LAK run on B3 aluminum arsenide (remark: without LO-TO splitting) finished: maximum zone-center phonon frequency (no LO-TO splitting) = 363 cm-1; vs measured: highest zone-centre phonon 363 cm⁻¹ (zinc blende, Raman)
DFT (PBEsol) run on stishovite (silica) (remark: without LO-TO splitting) finished: maximum zone-center phonon frequency (no LO-TO splitting) = 924 cm-1; vs measured: highest zone-centre phonon 966.2 cm⁻¹ (Raman)
DFT (LDA) run on TiAgIrAl [F-43m] (remark: without LO-TO splitting) finished: maximum zone-center phonon frequency (no LO-TO splitting) = 282 cm-1
DFT (PBEsol) run on intermetallic TaAg₃ [No. 221] (remark: without LO-TO splitting) finished: maximum zone-center phonon frequency (no LO-TO splitting) = 140 cm-1